Computed values

| crystal | symmetry | system | experimental value | theory | remark | result |
|---|---|---|---|---|---|---|
| AcFeN₃ | C2/m | - | - | HSE | - | computed band gap 2.00 eV |
| NaCuF2 | R-3m | - | - | r²SCAN | - | mean electron mass 1.20 electron masses |
| ScSb₃Te₆ | R3̄m | Sc 2p core-level photoemission, reference: scandium, in space group 194 | - | r²SCAN | - | binding energy from the valence band top 399.56 eV; binding energy shift 1.26 eV; initial state part of the shift 1.00 eV; screening part of the shift 0.26 eV |
| CuAl3 | Pm-3n | - | - | HSE | - | energy of formation 0.01 eV per atom |
| C₈H₁₁ClCuN₂O₃S | P1̄ | - | - | r²SCAN+rVV10 shifted to the HSE06 gap | - | refractive index at long wavelengths 1.70; electronic permittivity 2.87; refractive index at 589 nm 1.72; birefringence at long wavelengths 0.187; birefringence at 589 nm 0.205; Abbe number 43 |
| Fe₂Ir₄GaAl | P4/mmm | - | - | r²SCAN | - | energy of formation -0.48 eV per atom |
| ZnNi(CN)₄ | P4₂/mcm | free carriers (electrons) | - | r²SCAN + spin-orbit coupling | - | Seebeck coefficient at 900 K (doping 1e+18 per cm³) -775 μV/K; Seebeck coefficient at 900 K (doping 1e+19 per cm³) -577 μV/K; Seebeck coefficient at 900 K (doping 1e+20 per cm³) -378 μV/K; Seebeck coefficient at 900 K (doping 1e+21 per cm³) -180 μV/K |
| Sr₃AcV₂O₈ | C2 | - | - | r²SCAN+U | - | energy above hull 0.0 meV/atom; density 6.26 g/cm³; formation energy with spin-orbit coupling -3.121 eV/atom |
| Hf₄PdGa₃ | Pmm2 | - | - | r²SCAN | - | states at the Fermi level 0.58 per eV per atom |
| YMnIr | Imma | - | - | r²SCAN | - | energy of formation -0.67 eV per atom |
| NbW₃ | P4₂/mmc | neutral vacant tungsten site (VW) (12-fold site), calculated in a cell of 32 atoms | - | HSEsol | - | density of states within about 0.4 eV of the Fermi level 0.506 states/eV per atom |
| C₁₂H₁₁IO | P1̄ | - | - | r²SCAN+rVV10 | - | energy of formation -0.04 eV per atom |
| ZrTiI₆ | C2/m | - | - | r²SCAN+U+rVV10 | - | energy above hull 0.0 meV/atom; density 4.89 g/cm³; formation energy with spin-orbit coupling -1.041 eV/atom |
| InZr₃F₁₅ | R3̄c | - | - | r²SCAN | - | computed least direct gap 6.35 eV |
| YZn₁₀Al₂ | Fmmm | - | - | r²SCAN | - | energy of formation -0.19 eV per atom |
| CsYbCoS3 | Cmcm | - | - | r²SCAN+rVV10 | - | net moment 0.00 μB per atom |
| Pt₂Si(101) on top of Ag₂F(101̄0) | - | - | - | r²SCAN+rVV10 | - | work of separation 1.52 J/m²; shortest distance across 2.57 Å; contact potential 0.144 eV |
| rock salt YSe | - | +1.6% [001] uniaxial strain | unstrained YSe (Fm-3m): band gap 0 eV (a metal, no gap) | HSE | - | computed band gap 0.00 eV |
| Ba2Pd3AuSb4 | P-4m2 | (001) surface, ending in half a plane of Ba over Pd | - | r²SCAN+rVV10 | - | work function 1.73 eV |
| La₄AuGeO | Cmcm | - | - | r²SCAN | - | plasma frequency 1.84 eV; rms Fermi velocity 2.60 ×10⁵ m/s; resistivity times mean free path 39.3 ×10⁻¹⁶ Ω m²; lowest plasma frequency 1.77 eV; highest plasma frequency 1.90 eV; resistivity times mean free path along best axis 36.3 ×10⁻¹⁶ Ω m² |
| SrHg(100) on top of CuAlTe₂(001) | - | - | - | r²SCAN+rVV10 | - | shortest distance across 3.06 Å |
| Sn₃Si₇ | Cm | - | - | PET-OMat-S (machine-learned potential) | - | lowest optical phonon at the zone centre (negative if imaginary) 64.81 cm⁻¹ |
| La2YSnO | P4/mmm | - | - | r²SCAN | - | interband ε2 (0.5 eV) 45; interband ε2 (0.75 eV) 42; interband ε2 (1 eV) 28; interband ε2 (1.25 eV) 23; interband ε2 (1.5 eV) 13; interband ε2 (2 eV) 11 |
| HfTiSe₂Te₂ | P3̄m1 | - | - | r²SCAN+D3(BJ)+SOC | - | computed band gap 0.00 eV |
| BaSrCaWO6 | Cm | - | - | r²SCAN | - | largest electrons' part of the Pockels coefficient 0.28 pm/V |
| B2 NiAl | Pm-3m | -2% uniaxial strain along [110] | unstrained NiAl (Pm-3m): volume 11.96 Å³/atom (diffraction) | GGA-PBEsol | - | volume 11.6 Å³ per atom |
| AcFeO₆Cl | P312 | - | - | GGA-PBEsol | - | net moment 0.22 μB per atom |
| AlB2-type CrB₂ | - | - | - | vdW-DF2 | in its own antiferromagnetic order | net moment 0.00 μB per atom |
| CsCd(NO₂)₃ | R3 | - | - | r²SCAN | signs depend on the cell's orientation | ions' part of the Pockels coefficient (r33) -0.16 pm/V; ions' part of the Pockels coefficient (r11) -0.59 pm/V; ions' part of the Pockels coefficient (r13) -0.34 pm/V; ions' part of the Pockels coefficient (r41) -0.51 pm/V; ions' part of the Pockels coefficient (r51) -0.49 pm/V; ions' part of the Pockels coefficient (r22) 0.22 pm/V |
| HfZrCu2Ga2 | P-6m2 | P-6m2 order with 75% unlike pairs | - | PET-OMAD-S (machine-learned potential) | doubtful: the cells may differ in a second way, such as a distortion that only some of them made, so their differences needn't come from the stated change | energy relative to the P-6m2 order with 50% unlike pairs -8.326 meV/atom |
| Ga₃InAs₂Sb₂ | Pmm2 | - | - | GGA-PBEsol | - | lowest optical phonon at the zone centre (negative if imaginary) 41.50 cm⁻¹ |
| TiOBr | Pmmn | - | - | r²SCAN+U+rVV10 | - | elastic constant (C44) 11.2 GPa; elastic constant (C55) 15.5 GPa; elastic constant (C66) 47.0 GPa |